Computed values

## CaZnGe in P6₃/mmc, Cu_Zn center, 1-in-8 replacement
HSE results
substitutional energy: 0.2 eV

## HfSiP₂ in Pm
HSE results
lowest zone-center optical phonon frequency (negative if imaginary): 125.1 cm^-1

## Ba₃Bi₂ in R3̄c
MACE-MPA-0 (machine-learned potential) results
elastic stiffness c44: 8.25 GPa
VRH Poisson's ratio: 0.326
longitudinal sound speed in the polycrystalline material: 2.287 km/s
transverse acoustic velocity v_T in polycrystalline form: 1.162 km/s
Debye temperature from elastic wave velocities: 101.3 K

## In₂SbGaAlAs₅ in Cm, uniaxial strain ε = +1.5% along [001]
SevenNet-0 (machine-learned potential) results
remark: without LO-TO splitting
highest optical phonon frequency at Γ: 292 cm^-1

## SrMnFeC2 in I-4m2
r2SCAN + spin-orbit coupling results
magnetic anisotropy constant K: 1.24 MJ/m³
magnetic anisotropy energy (MAE): 0.26 meV per magnetic atom
magnetization due to electron spin: 0.18 T

## Ba₃LuIr₂O₉ in P6₃/mmc
HSE results
calculated spin-resolved band gap (one channel): 1.26 eV

## hexagonal gallium telluride in P6₃/mmc
r2SCAN+D3(BJ) results
volume per atom: 30 Å^3/atom
lab value: GaTe (C2/m): volume 29.94 Å³/atom (diffraction)

## CrRhSbO₆ in P4₂nm
r2SCAN+U results
convex hull distance ΔE_hull: 24 meV per atom
theoretical density: 6.46 g/cm3
formation energy per atom including spin-orbit coupling: -1.655 eV atom⁻¹

## MgZnGa₂ in P4/mmm
r²SCAN results
CIELAB lightness L*: 94
CIELAB a*: -1
yellowness (b*): 0.00
C* value in CIELAB color space: 1

## Cu₂MnSe₄ in Imma
r²SCAN results
maximum ρλ over the transport axes: 35.4 ×10⁻¹⁶ Ω m²
transport spin polarization P_t: 42 %

## rhombohedral S in R-3, +1.5% biaxial strain in the (0001) plane
PET-OMAD-S+D3(BJ) (machine-learned potential) results
remark: doubtful: it relaxed to a cell whose proportions differ from the given one's by over 8%
strain-induced change in total energy: 1.418 meV per atom
mean in-plane stress σ_∥ (positive = tensile): 0.751 GPa

## marcasite-type chromium diantimonide
r²SCAN results
elastic shear modulus: 46 GPa
modulus of elasticity: 112 GPa